Simulation summary

Formula; Symmetry; System; Functional; Remark; Result; measured
half-Heusler TiPtGe; F-43m; +1.6% biaxial strain in the (001) plane; r2SCAN; -; lowest optical phonon frequency at Γ (imaginary shown as negative) 190.0 cm^-1; -
rock-salt ZrN; Fm-3m; -; rev-vdW-DF2; -; "single-crystal elastic constant C33 561 GPa; single-crystal elastic constant C44 118 GPa; single-crystal elastic constant C66 118 GPa"; C44 138 GPa (295 K, neutron scattering)
N₂Sc₄Te₃; Pnma, No. 62; uniaxial [100] strain of -3%; HSE06; -; "unit-cell edge length a 6.616 Å; unit-cell edge length b 11.26 Å; lattice parameter c 10.74 Å; ρ 4.905 g/cm^3; avg. NN distance r_NN 2.342 Å; shortest Sc nearest-neighbour distance 2.006 Å"; -
CoF₆FrMg; Imma, No. 74; -; r2SCAN+U; -; "⟨q_Bader⟩(Fr) 0.96 e; ⟨q_Bader⟩(Mg) 1.80 e; ⟨q_Bader⟩(Co) 2.02 e; ⟨q_Bader⟩(F) -0.80 e"; -
LaP₂Pt₂Sr (112̄0) surface; P3̄m1, No. 164; 6.2-Å-thick slab; PBEsol; -; specific surface energy 1.3 J m-2; -
Al₂HfRu; F4̄3m, No. 216; -; r2SCAN; -; "G_Hill 41.70 GPa; Young's modulus (Voigt–Reuss–Hill average) 115.6 GPa; single-crystal elastic constant C11 177.5 GPa; single-crystal elastic constant C12 164.0 GPa; single-crystal elastic constant C44 108.9 GPa"; -
GaNaO₂; R3̄m, No. 166; -; r2SCAN; -; "average on-site harmonic force constant for sodium 82 N/m; average on-site harmonic force constant for gallium 271 N/m; average on-site harmonic force constant for oxygen 199 N/m"; -
Bi₂ClLuO₄; P4/mmm, No. 123; -; r2SCAN + SOC; -; "σ_a/τ (undoped, 900 K) 0.00033 ×10¹⁸ per Ω m s; undoped electrical conductivity over relaxation time along the c axis at 900 K 0.00017 ×10¹⁸ per Ω m s"; -
Co₂La₃; R3̄c, No. 167; -; r2SCAN; -; resistivity–mean free path product along the worst axis 30.2 ×10⁻¹⁶ Ω m²; -
α-quartz SiO2; P3221; C on O's site next to Ga on Si's site; HSE06; "C_O–Ga_Si(+3) can rearrange into a lower defect; C_O–Ga_Si(+3) may not be converged; C_O–Ga_Si can rearrange into a lower defect; the host may rearrange around C_O–Ga_Si(+3)"; binding energy for E_F at the VBM (positive = bound) 6.16 eV; -
HfSeSi; P4/nmm, No. 129; -; isotropic Eliashberg theory in PBEsol; relaxed again to a c axis 11% shorter than its try's; isotropic Migdal–Eliashberg critical temperature 0.0 K; -
GaO₅RhSr₂; Cmc2₁, No. 36; -; r2SCAN; -; "elastic modulus c44 59.0 GPa; elastic modulus c55 49.9 GPa; elastic modulus c66 62.4 GPa"; -
L12 TaCo3; Pm-3m; (110) surface, ending in half a plane of Co over TaCo; r2SCAN; -; Δz of surface Co (positive away from the slab center) -0.20 Å; -
B₂NiRu₂; P4/mbm, No. 127; -; r2SCAN+rVV10; -; density of states N(E) averaged over approximately E_F ± 0.4 eV 0.614 states/eV per atom; -
Ag₂F₆Si; C2/m, No. 12; electron transport; HSE06 + SOC; -; "Seebeck coefficient S at T = 900 K and doping concentration 1e+18 cm⁻³ -562 μV/K; Seebeck coefficient S at T = 900 K and doping concentration 1e+19 cm⁻³ -365 μV/K; Seebeck coefficient S at T = 900 K and doping concentration 1e+20 cm⁻³ -179 μV/K"; -
V3Pd13; Amm2; -; r2SCAN; -; "shortest V–Pd distance 2.63 Å; first-neighbor distance r(Pd–Pd) 2.66 Å"; -